* SrGaSnH (space group P3m1): GGA-PBEsol theoretical density 5.415 g/cm3, mean NN distance 2.173 Å, unit cell dimension a 4.422 Å, lattice parameter c 5.017 Å, mean distance d_avg of the 3 nearest atoms from the Sn site 2.659 Å [experimental value: a = 4.483, c = 5.191 Å (diffraction)]
* Fe3Ga2Ge3 (space group P-4n2): r²SCAN theoretical density 7.86 g/cm3, energy relative to competing phases 132 meV atom⁻¹, cohesive energy (E_coh) 3.86 eV atom⁻¹
* orthorhombic K₂HgTe₂ (space group Ibam): GGA-PBE theoretical density 4.41 g/cm3, energy relative to competing phases -33 meV atom⁻¹, cohesive energy (E_coh) 2.11 eV atom⁻¹
* orthorhombic Mn₅RhIr₂ (space group Cmmm): r²SCAN theoretical density 11.43 g/cm3, cohesive energy (E_coh) 4.89 eV atom⁻¹, N(EF) 0.54 per eV per atom
* NaGeAsO5 (space group C2/c): GGA-PBEsol theoretical density 4.74 g/cm3
* cubic HfTiF₆ (space group Fm3̄m): r²SCAN theoretical density 4.09 g/cm3, energy relative to competing phases 47 meV atom⁻¹, cohesive energy (E_coh) 5.76 eV atom⁻¹
* orthorhombic Cs₂Na₃(CN₂)₂(N₃) (space group Fmmm): r²SCAN theoretical density 3.35 g/cm3, energy relative to competing phases 56 meV atom⁻¹, cohesive energy (E_coh) 4.22 eV atom⁻¹
* ZnTe, -1% isotropic strain within the (110) plane: GGA-PBEsol theoretical density 5.811 g/cm3, mean NN distance 2.612 Å, min. Te–1NN distance 2.612 Å, longest center-to-vertex distance in the Te coordination polyhedron 2.621 Å [experimental value: unstrained ZnTe (zincblende, F-43m): density = 5.7 g/cm³]
* orthorhombic Rb₄LiYO₄ (space group I222): r²SCAN theoretical density 4.13 g/cm3, energy relative to competing phases 64 meV atom⁻¹, cohesive energy (E_coh) 3.90 eV atom⁻¹
* hexagonal Cs₆SrS₄ (space group P6₃mc): r²SCAN theoretical density 3.66 g/cm3, cohesive energy (E_coh) 3.05 eV atom⁻¹
* Bi2BrCl7 (space group P1): r2SCAN+rVV10 theoretical density 4.28 g/cm3, energy relative to competing phases 49 meV atom⁻¹, cohesive energy (E_coh) 2.53 eV atom⁻¹
* Tl2CoI4 (space group P21): r²SCAN theoretical density 5.68 g/cm3, energy relative to competing phases -23 meV atom⁻¹, cohesive energy (E_coh) 2.56 eV atom⁻¹
* monoclinic CoNbO₄ (space group P2/c): r2SCAN+U theoretical density 5.96 g/cm3
* tetragonal Li₂GeN₂ (space group I4/mmm): GGA-PBEsol theoretical density 2.650 g/cm3, mean NN distance 1.841 Å, unit cell dimension a 3.723 Å, lattice parameter c 10.36 Å, mean distance d_avg of the 2 nearest atoms from the Ge site 1.690 Å
* hexagonal Li₃As (space group P6₃/mmc): GGA-PBE theoretical density 2.47 g/cm3, energy relative to competing phases -95 meV atom⁻¹, cohesive energy (E_coh) 2.67 eV atom⁻¹ [experimental value: density = 2.45 g/cm³ (Na3As type, X-ray density)]
* hexagonal Ni₄AlSi (space group P6̄): r²SCAN theoretical density 7.30 g/cm3, energy relative to competing phases 59 meV atom⁻¹, cohesive energy (E_coh) 4.95 eV atom⁻¹, N(EF) 0.54 per eV per atom